{"formula": "KS", "sg": "P63/mmc", "case": "started as NiAs type", "xc": "optB88-vdW", "mean atomic volume [Å³ per atom]": 28.5}
{"formula": "selenium dioxide (SeO2)", "sg": "Pmc21, orthorhombic", "case": "(100)-plane biaxial strain: +0.75%", "xc": "rev-vdW-DF2", "remark": "doubtful: it relaxed to a cell whose proportions differ from the given one's by over 8%", "mean atomic volume [Å³ per atom]": 14.4, "experiment": "unstrained SeO2 (P42/mbc): volume 14.75 Å³/atom (286 K, diffraction)"}
{"formula": "CdCrPa2O8 (cadmium chromium protactinium oxide)", "sg": "I-4, tetragonal", "xc": "r2SCAN", "mean atomic volume [Å³ per atom]": 12.6}
{"formula": "CoPtSi2 (cobalt platinum silicide)", "sg": "Pmc21, orthorhombic", "xc": "HISS", "mean atomic volume [Å³ per atom]": 12.8}
{"formula": "Y7O6F9", "sg": "P2/c", "xc": "r2SCAN", "mean atomic volume [Å³ per atom]": 13.2}
{"formula": "InAl3Sb4 (indium aluminum antimonide)", "sg": "Pmm2, orthorhombic", "case": "+0.8% strain applied along the [100] axis", "xc": "vdW-DF2", "mean atomic volume [Å³ per atom]": 34.0}
{"formula": "Ba-Mg-Pb-Sn compound Ba2Mg4PbSn3", "sg": "P-4m2, tetragonal", "xc": "r2SCAN", "mean atomic volume [Å³ per atom]": 29.5}
{"formula": "NbCo4Ga", "sg": "F-43m", "xc": "r2SCAN", "mean atomic volume [Å³ per atom]": 11.9}
{"formula": "CsCl-type PdLi", "xc": "r2SCAN", "mean atomic volume [Å³ per atom]": 13.0, "experiment": "volume 13.31 Å³/atom (diffraction)"}
{"formula": "sillenite-type bismuth silicon oxide", "xc": "HSE06", "mean atomic volume [Å³ per atom]": 15.9, "experiment": "volume 15.63 Å³/atom (diffraction)"}
{"formula": "BaSe2S", "sg": "P-421m, tetragonal", "xc": "PBEsol+D3", "mean atomic volume [Å³ per atom]": 25.9}
{"formula": "La-Co-Pt compound La12Co6Pt", "sg": "Im-3, cubic", "xc": "r2SCAN", "mean atomic volume [Å³ per atom]": 26.6}
{"formula": "NbCu", "sg": "P4/mmm", "xc": "MACE-MPA-0 (machine-learned potential)", "mean atomic volume [Å³ per atom]": 15.2}
{"formula": "Ag4RuO5", "sg": "P-1", "xc": "r2SCAN", "mean atomic volume [Å³ per atom]": 13.6}
{"formula": "La2NiIr4Sb3 (lanthanum nickel iridium antimonide)", "sg": "P-4m2, tetragonal", "xc": "r2SCAN", "mean atomic volume [Å³ per atom]": 20.6}
{"formula": "LuSc2Ga2N5", "sg": "R-3m", "xc": "r2SCAN", "mean atomic volume [Å³ per atom]": 11.0}
{"formula": "LiMgCr4Se8 (lithium magnesium chromium selenide)", "sg": "F-43m, cubic", "xc": "r2SCAN", "mean atomic volume [Å³ per atom]": 21.5}
{"formula": "MgCdZn4Se6 (magnesium cadmium zinc selenide)", "sg": "P3m1, trigonal", "case": "-0.75% strain applied along the [1-100] axis", "xc": "PBEsol", "mean atomic volume [Å³ per atom]": 23.9}
{"formula": "In3NSb2", "sg": "P3m1", "xc": "r2SCAN", "mean atomic volume [Å³ per atom]": 28.1}
{"formula": "Nb-Mo-Ru compound Nb3MoRu2", "sg": "Cmmm, orthorhombic", "case": "(001)-plane biaxial strain: +0.75%", "xc": "HSE06", "mean atomic volume [Å³ per atom]": 16.0}
{"formula": "Ba-Mg-In compound BaMg6In2", "sg": "P4/mmm, tetragonal", "xc": "r2SCAN", "mean atomic volume [Å³ per atom]": 26.7}
{"formula": "Mg-Sc-In-Al compound MgScInAl", "sg": "Pmmm, orthorhombic", "xc": "r2SCAN+D3(BJ)-ATM", "mean atomic volume [Å³ per atom]": 19.9}
{"formula": "ZnSiSO2", "sg": "Pmc21, orthorhombic", "case": "under 4 GPa", "xc": "rVV10", "mean atomic volume [Å³ per atom]": 12.2}
{"formula": "CsHgPuTe3 (cesium mercury plutonium telluride)", "sg": "P21/m, monoclinic", "xc": "r2SCAN+rVV10", "mean atomic volume [Å³ per atom]": 39.0}
{"formula": "Li3V2F8 (lithium vanadium fluoride)", "sg": "P21/c, monoclinic", "xc": "r2SCAN+U", "mean atomic volume [Å³ per atom]": 10.7}
{"formula": "K3AgCu2Cl8 (potassium silver copper chloride)", "sg": "P-3m1, trigonal", "xc": "r2SCAN+rVV10", "mean atomic volume [Å³ per atom]": 26.0}
{"formula": "trimanganese silicide (Mn3Si)", "sg": "Pm-3m, cubic", "xc": "r2SCAN", "mean atomic volume [Å³ per atom]": 12.3, "experiment": "Mn3Si (Fm-3m): volume 11.71 Å³/atom (diffraction)"}
{"formula": "ferruccite (sodium tetrafluoroborate)", "sg": "Cmcm, orthorhombic", "case": "under 1.5 GPa", "xc": "r2SCAN", "mean atomic volume [Å³ per atom]": 11.1, "experiment": "NaBF4 (Cmcm) at ambient pressure: volume 12.11 Å³/atom (diffraction)"}
{"formula": "Cs2(OH)F", "sg": "P21/m, monoclinic", "xc": "r2SCAN", "mean atomic volume [Å³ per atom]": 23.4}
{"formula": "Cd4SnS3Se2", "sg": "Imm2, orthorhombic", "xc": "HSE06", "mean atomic volume [Å³ per atom]": 22.1}
{"formula": "MgGa2SiN4", "sg": "I-42m, tetragonal", "xc": "LDA", "mean atomic volume [Å³ per atom]": 10.7}
{"formula": "Nb-Mo-Mn compound Nb6Mo5Mn", "sg": "Immm, orthorhombic", "xc": "r2SCAN", "mean atomic volume [Å³ per atom]": 16.5}